Computed values

Formula; Space group; System; Method; Remark; Result; expt.
C32H34N2O2S2; P-1; -; r2SCAN+rVV10; -; "hole mass (at 16° from a) 2.9 m_e; hole mass (at 17° from the normal to the ac plane) 6.7 m_e"; -
CsAuF6; R-3; -; DFT-r2SCAN; -; "hole mass (in the ab plane) 7.5 m_e; hole mass (along c) 12 m_e"; -
Au5Zn; P-62m; uniaxial strain ε = -1.5% along [0001]; optB88-vdW; -; density of states within about 0.2 eV of the Fermi level 0.272 states/eV per atom; -
La2YIn; P4/mmm; -; DFT-r2SCAN; -; "electrons per atom (filled shells, La 5d) 2.4; band centre from the Fermi level (filled shells, La 5d) -1.09 eV; electrons per atom (filled shells, La 4f) 0.1; band centre from the Fermi level (filled shells, La 4f) -0.68 eV; electrons per atom (filled shells, Y 4d) 1.8; band centre from the Fermi level (filled shells, Y 4d) -0.97 eV"; -
Mg2SnGeN4; Pmn21; Ge and Sn on each other's sites, charge: 0; DFT-r2SCAN; -; energy to exchange two nearby atoms 0.39 eV; -
CaZr2N3; Immm; -; r2SCAN+rVV10; -; volume 12.6 Å³/atom; -
Y2O2Te; I4/mmm; O vacancy; r2SCAN with HSE06 band edges; further charges may be stable; "zero phonon line (electron capture at charge +2) 1.13 eV; relaxation energy (electron capture at charge +2) 0.78 eV; mean phonon energy (electron capture at charge +2) 36 meV; lower bound on the Huang Rhys factor (electron capture at charge +2) 21.4; classical barrier to nonradiative capture (electron capture at charge +2) 0.04 eV"; -
FeSi-type PdGa; -; -; r2SCAN + spin-orbit coupling; The undoped crystal's own electrons and holes change the coefficient by 10 μV/K or more up to 10²¹ per cm³ at 300 K, up to 10²¹ at 600 K and up to 10²¹ at 900 K, and the second set's often at heavier doping and lower temperature too. Those values hang on the overlap, and on giving electrons and holes the same relaxation time. HSE06 gives these bands no gap; "undoped conductivity over relaxation time (300 K) 430 ×10¹⁸ per Ω m s; undoped conductivity over relaxation time (600 K) 440 ×10¹⁸ per Ω m s; undoped conductivity over relaxation time (900 K) 440 ×10¹⁸ per Ω m s"; -
Lu2O2(O2); C2/m; calculated at 600 K; DFT-r2SCAN; -; "lattice thermal conductivity 9.2 W/(m K); isotopically pure lattice thermal conductivity 9.2 W/(m K); lattice thermal conductivity in 100 nm grains 6.4 W/(m K); lattice thermal diffusivity 2.9 mm²/s; isochoric heat capacity 3.19 MJ/(m³ K); heat capacity weighted anharmonic linewidth percent of frequency 2.7"; -
rutile SnO2; P42/mnm; N on O's site; DFT-HSE06; -; "net spin moment (charge 0) 1 μB; net spin moment (charge -1) 0 μB"; -
C9H11N3O4; P21; -; DFT-HSE06; -; "calculated least direct gap 3.23 eV; calculated band gap with spin-orbit coupling 2.87 eV"; -
Te2O5; P21; -; HSE06+D3; -; volume 13.6 Å³/atom; volume 13.85 Å³/atom (diffraction)